Computed values

Q: What does r2SCAN give for tetragonal HfSi (I4_1/amd, No. 141)?
A: The D_calc is 10.16 g cm⁻³, the decomposition energy (negative if stable) is 11 meV/atom, the atomization energy per atom is 6.36 eV per atom and the density of states at the Fermi level is 0.26 per eV per atom.
In experiments on HfSi (FeB type, Pnma), the density is 10.27 g/cm³.

Task: estimate the r2SCAN with HSE06 band edges result for N(S) in tetragonal CuLaOS (P4/nmm, No. 129) (remark: further charges may be stable).
Answer: ZPL energy for electron capture by the 0 charge state 1.84 eV, reorganization energy for electron capture by the q = 0 defect 0.58 eV, mean energy of the phonons coupled to electron capture by a center of charge 0 24 meV, S (Huang–Rhys, lower bound) for e⁻ capture at q = 0 23.9, classical NMP barrier (e⁻ capture, initial charge state 0) 0.68 eV and PL band maximum ħω_max for radiative capture of a CBM electron in charge state 0 1.26 eV

Task: estimate the r2SCAN+rVV10 result for SnGe2Se3 (P3m1).
Answer: phonon free energy at 50 K 19 meV/atom, phonon free energy at 100 K 13 meV/atom, phonon free energy at 200 K -15 meV/atom, phonon free energy at 298 K -54 meV/atom, phonon free energy at 600 K -218 meV/atom and phonon free energy at 1000 K -496 meV/atom

Q: What does WC give for B1 ZnSe (remark: doubtful: it includes the strain energy of another functional's geometry)?
A: The E − EZB is 253.4 meV/atom.

Q: What does rev-vdW-DF2 give for CoNiCl6 (P-31m) (+2% uniaxial strain along [0001])?
A: The net magnetization is 0.1 μ_B/atom.

Task: estimate the r2SCAN result for In5Sn7 (Pmm2).
Answer: real dielectric function ε1(633 nm) -43 and Im(ε) at 633 nm 23

Task: estimate the HSE06 result for a (100)-oriented orthorhombic NiIr2La2 surface (Immm, No. 71) (film 6.4 angstroms in thickness).
Answer: E_vac − EF 2.9 eV

Task: estimate the the Bethe-Salpeter equation (on r2SCAN's bands) result for orthorhombic PbNa2O2 (Pbcn, No. 60).
Answer: BSE binding energy of the lowest singlet exciton 0.643 eV, exciton singlet–triplet splitting 327.3 meV, lowest bright exciton oscillator strength for optimally polarised light 5.1 per nm³, total oscillator strength of the lowest bright exciton 1.71 per nm³, energy of the first non-dark singlet exciton relative to the lowest singlet 7 meV and splitting between the lowest singlet and the lowest bright exciton 7 meV

Task: estimate the r2SCAN result for orthorhombic Al5NiFe4 (Pmmm, No. 47).
Answer: minimum nickel–aluminum bond distance d_min 2.48 angstrom and minimum iron–aluminum bond distance d_min 2.54 angstrom

Task: estimate the r2SCAN result for La3Pd4Al4 (Immm).
Answer: Al 3p orbital occupancy per atom 2.1 and aluminum 3p band centre (filled states only, Fermi level at zero) -2.65 eV

Task: estimate the r2SCAN+rVV10 result for Cs2TeI6 (Fm-3m).
Answer: maximum phonon frequency 180 1/cm, maximum ωLO(Γ) 179 1/cm, mean vibrational frequency 66 1/cm, Debye characteristic temperature from the first moment of the phonon spectrum 126 K, largest frequency gap in the phonon band structure 37 1/cm and ZPE 12.2 meV/atom

Q: What does HSEsol give for AlSiP3 (Pnma)?
A: The computed Eg^dir is 1.848 eV.

Q: What does r2SCAN give for Ca6YS8 (Fm-3m) (remark: metallic, and in good metals electrons carry most of the heat)?
A: The Pugh ratio (K/G) is 1.88, the longitudinal acoustic velocity is 5.82 km/s, the shear wave velocity is 3.25 km/s, the average acoustic velocity is 3.61 km/s, the Debye temp. is 371 K and the lower limit of lattice thermal conductivity is 0.81 W/(m·K).

Task: estimate the r2SCAN result for Pb in Cu.
Answer: stacking-fault energy slope -6.24 mJ/m² per at.%, SF energy of the undoped metal 51.1 mJ/m² and volume misfit of the solute atom 14.3 Å3

Q: What does LDA give for trigonal NiIr2Si6 (P-3m1, No. 164)?
A: The formation energy per atom is -0.5 eV per atom.

Q: What does r2SCAN give for triclinic Al3CuSe5 (P1, No. 1) (300 K)?
A: The phonon frequency at which cumulative κ_lat reaches 50% of the total is 32 1/cm and the phonon frequency at which cumulative κ_lat reaches 90% of the total is 59 1/cm.

Task: estimate the PBEsol result for orthorhombic Mo6B5 (Amm2, No. 38).
Answer: D_calc 8.78 g cm⁻³, decomposition energy (negative if stable) 59 meV/atom and density of states at the Fermi level 0.56 per eV per atom

Q: What does HSE06 give for beta-KSiH3 (Pnma, No. 62)?
A: The computed band gap is 3.2 eV.

Q: What does r2SCAN+rVV10 shifted to the HSE06 gap give for InAlS3 (Cmc21)?
A: The n∞ is 2.37, the ion-clamped dielectric constant is 5.61, the index of refraction at 589 nm is 2.49, the long-wavelength refractive-index anisotropy is 0.076, the birefringence at a wavelength of 589 nm is 0.080 and the Abbe number Vd is 14.

Task: estimate the r2SCAN result for YHf2Ga4 (I4/mmm).
Answer: unscreened intraband plasma energy 4.16 eV, minimum unscreened ħω_p over polarizations 3.61 eV, ħω of the lowest plasmon 14.85 eV, αs (opaque sample) 46 %, visible transmittance T_vis at a film thickness of 10 nm 27 % and hyperbolic bandwidth 0.00 eV

Q: What does r2SCAN give for monoclinic PtNi3Co (P2_1/m, No. 11)?
A: The ρλ product along the least favorable axis is 10.3 ×10⁻¹⁶ Ω m² and the transport spin polarisation is 60 %.

Task: estimate the r2SCAN+rVV10 result for monoclinic InCdCsI4 (P2_1/m, No. 11).
Answer: Cs 5p orbital occupancy per atom 6.0, barycentre of the filled part of the Cs 5p band referenced to the valence band edge Ev -8.04 eV, Cd 4d orbital occupancy per atom 10, barycentre of the filled part of the Cd 4d band referenced to the valence band edge Ev -8.28 eV, In 5s orbital occupancy per atom 2.0 and barycentre of the filled part of the In 5s band referenced to the valence band edge Ev -2.70 eV

Task: estimate the PBE0 result for triclinic WCuO4.
Answer: unit cell dimension a 4.787 angstrom, unit-cell parameter b 4.874 angstrom, lattice parameter c 5.937 angstrom, α 87.57 deg, β 80.60 deg and γ 86.32 deg
Measurements on it find a = 4.709, b = 5.845, c = 4.884 Å (triclinic cuproscheelite, powder x-ray diffraction, on the paper's own axes).

Task: estimate the PBEsol result for orthorhombic Cu2NiCo3 (Amm2, No. 38).
Answer: average volume per atom 11 Å³ per atom

Q: What does HSE06 give for cubic Ba3GeO5 (P-43m, No. 215)?
A: The unit cell dimension a is 5.564 angstrom, the D_calc is 5.444 g cm⁻³ and the mean nearest-neighbour distance is 2.186 angstrom.
As measured, Ba3GeO5 (tetragonal) has a density of 5.79 g/cm³.

Task: estimate the r2SCAN+rVV10 result for orthorhombic GaKCl4 (Pnna, No. 52).
Answer: K 3p orbital occupancy per atom 6.0, barycentre of the filled part of the K 3p band referenced to the valence band edge Ev -10.93 eV, Ga 4s orbital occupancy per atom 0.8, barycentre of the filled part of the Ga 4s band referenced to the valence band edge Ev -7.37 eV, Ga 4p orbital occupancy per atom 1.5 and Cl 3p orbital occupancy per atom 5.5

Q: What does r2SCAN give for LiEu2 (I4/mmm)?
A: The average volume per atom is 36 Å³ per atom.

Task: estimate the r2SCAN result for monoclinic CaZnS2O8 (C2/m, No. 12).
Answer: b-axis electron effective mass 0.47 m₀, electron eff. mass (17° off the (100) normal) 0.59 m₀ and me* at 17° from c 0.64 m₀

Q: What does HSE06 give for In vacancy in AgIn2SbTe2 (Cmc21) (remark: further charges may be stable)?
A: The (1-/0) charge transition level above the VBM is 0.07 eV, the (1-/0) charge transition level below the CBM is 0.40 eV, the (2-/1-) charge transition level above the VBM is 0.20 eV and the (2-/1-) charge transition level below the CBM is 0.27 eV.

Task: estimate the a dielectric-dependent hybrid + spin-orbit coupling result for the KTaO3/PbHfxTi1−xO3 (x = 0.75) heterojunction, coherently strained to (001)-oriented YInO3 (remark: this method failed a lab check: barrier for electrons).
Answer: conduction band offset (PbHf0.75Ti0.25O3 relative to KTaO3) 0.324 eV

Task: estimate the LDA result for a (001)-oriented tetragonal Mo2V surface (I4/mmm, No. 139) (film 4.6 angstroms in thickness) (remark: doubtful: it includes the strain energy of another functional's geometry).
Answer: surface energy σ 4.0 J m-2

Q: What does r2SCAN give for tetragonal InIr5Sc4 (P4/mmm, No. 123)?
A: The density of states at the Fermi level is 0.15 per eV per atom.